DFT results

formula & symmetry & system & method & remark & result & expt. \\
\hline
Rb3AmP2S8 & P21 & - & r²SCAN+rVV10 & - & magnetisation μ0M 0.19 T & - \\
L10 titanium aluminide & - & uniaxially strained by -3% along [001], zero transverse strain & optB88-vdW & - & min. optical phonon freq. at Γ (imag. as negative) 279.4 cm⁻¹ & - \\
W3MoTe2Se4S2 & P3m1 & - & r²SCAN+rVV10 & - & intraband plasma frequency 0.52 eV; rms electron group velocity at EF 1.84 ×10⁵ m/s; figure of merit ρ0λ 364 ×10⁻¹⁶ Ω m²; minimum plasma energy ħω_p 0.00 eV; largest intraband plasma frequency 0.64 eV; resistivity scaling figure of merit ρλ for the best axis 243 ×10⁻¹⁶ Ω m² & - \\
SrCr2O4 & Pmmn & T/K = 300 & r²SCAN+U & - & lattice thermal conductivity 15 W/m-K; kL (no isotope scattering) 16 W/m-K; polycrystalline lattice thermal conductivity (100 nm grain size) 10 W/m-K; thermal diffusivity of the lattice 6.2 mm²/s; constant-volume volumetric heat capacity ρc_v 2.48 MJ/(m³ K); heat-capacity-weighted anharmonic phonon linewidth as a percentage of frequency 0.68 & - \\
CsAgO & I4/mmm & T/K = 300 & r²SCAN+rVV10 & - & lattice thermal conductivity κL of an individual 100 nm crystallite along the a axis 1.1 W/m-K; κL along b in a single 100 nm grain 1.1 W/m-K; phonon thermal conductivity in the c direction inside one 100 nm grain 1.4 W/m-K & - \\
amorphous Tm2Zr2O7 on 4H-SiC & - & - & r²SCAN with hybrid band edges & a learned potential made the glass; this method failed a lab check: barrier for electrons; 4f levels left out & conduction-band offset ΔEc (Tm2Zr2O7 relative to 4H-SiC) 0.374 eV & - \\
Cu8AuZn4 & Pmm2 & - & r2SCAN meta-GGA & - & computed band gap with SOC 0.00 eV & - \\
Pt2CoNiAl6 & Pm & +1.5% biaxial strain in the (001) plane & r²SCAN-L & - & mean density of states in a window of roughly ±0.2 eV centred on EF 0.320 states/eV per atom & - \\
Mg5Pd2Ga5 & C2/m & (31-3) surface & r2SCAN meta-GGA & - & surface energy σ 0.75 J/m^2 & - \\
Cs2CdI3Br & Immm & - & r²SCAN+rVV10 & - & Cd–Br nearest-neighbor distance 2.81 angstrom; Cd–I nearest-neighbor distance 2.93 angstrom; Cs–I nearest-neighbor distance 3.81 angstrom & - \\
C6H6CuN5 & Pmmn & (001)-oriented surface, outermost layer N, subsurface 2 C, 2 N (out of N2H2), 2 H (out of N2H2), Cu, C2H4 and 2 N & r²SCAN+rVV10 & - & surface energy σ 0.20 J/m^2 & - \\
NaTiF4 & Pbcn & - & r²SCAN+U and HSE06 & - & ωLO,max 691 cm⁻¹ & - \\
ScAl2B2N5 & Imm2 & - & HSE06 hybrid DFT & - & mean atomic volume 9.0 Å3/atom & - \\
In2TeSe4 & I4/m & - & r²SCAN+rVV10 & - & bulk modulus divided by modulus of rigidity 1.40; longitudinal sound velocity 2.96 km/s; shear-wave speed cs 1.79 km/s; Debye-averaged speed of sound 1.98 km/s; T_Debye 193 K; glass limit of κ_lat 0.39 W/m-K & - \\
stishovite (silicon dioxide) & - & Se_Si, x_Se = 6.25% & TASK & - & computed width of the largest electronic gap close to EF 4.471 eV; computed energy gap between occupied and unoccupied states 4.471 eV & undoped SiO2 (P42/mnm): optical gap = 8.75 eV (single crystal, 290 K, optical absorption threshold) \\
Ca4MgZn3 & R-3m & - & r2SCAN meta-GGA & - & reflection dip wavelength λ_dip 700 nm; reflectivity at the dip 47 % & - \\
CaFe2Si4O12 & C2 & T/K = 300 & r²SCAN+U & - & frequency at 50% cumulative lattice thermal conductivity for 100 nm grains 94 cm⁻¹; frequency at 90% cumulative lattice thermal conductivity for 100 nm grains 285 cm⁻¹ & - \\
W3Rh5 & Amm2 & neutral W vacancy (site 2 of 3), 32-atom cell, W-rich & r²SCAN+SOC & - & energy of formation 1.94 eV & - \\
CaYCuSeS2 & Cmcm & - & r2SCAN meta-GGA & elastically unstable & elastic stiffness C44 -5.1 GPa; elastic stiffness C55 32.7 GPa; elastic stiffness C66 35.6 GPa & - \\
Rb4Mg2PbSn & Amm2 & - & r²SCAN shifted to the HSE06 gap + spin-orbit coupling & - & computed onset–gap separation (E_onset − E_gap) 0.40 eV; energy at which direct absorption first reaches 10 per micrometre 1.26 eV; direct absorption coefficient at 589 nm 63 per μm; ideal solar cell efficiency η (thickness L = 0.5 μm, direct absorption) 2.0 % & - \\
La3CuSiSe7 & P63 & - & r²SCAN+rVV10 & - & F_vib(50 K) 28 meV/atom; F_vib(100 K) 23 meV/atom; F_vib(200 K) 0.0 meV/atom; F_vib(298 K) -33 meV/atom; F_vib(600 K) -179 meV/atom; F_vib(1000 K) -432 meV/atom & - \\
monolayer Bi2Se3 on PdBi2 & - & - & r²SCAN+rVV10 & - & unrelaxed work of separation W_sep 0.399 J/m^2; vertical distance between the monolayer and the surface 3.15 angstrom; contact work function 3.85 eV; VL shift on addition of the two-dimensional layer 0.729 eV & - \\
InGa7O12 & P-1 & In_Ga, 2i site at (0.28, 0.04, 0.04), under the growth conditions most favorable for the defect & r²SCAN with HSE06 band edges & - & defect formation energy at mid-gap 0.30 eV & - \\
Y4PtGa3 & Cm & neutral Ga_i, 32-atom supercell, elemental reference states & r2SCAN meta-GGA & - & energy of formation 0.63 eV & - \\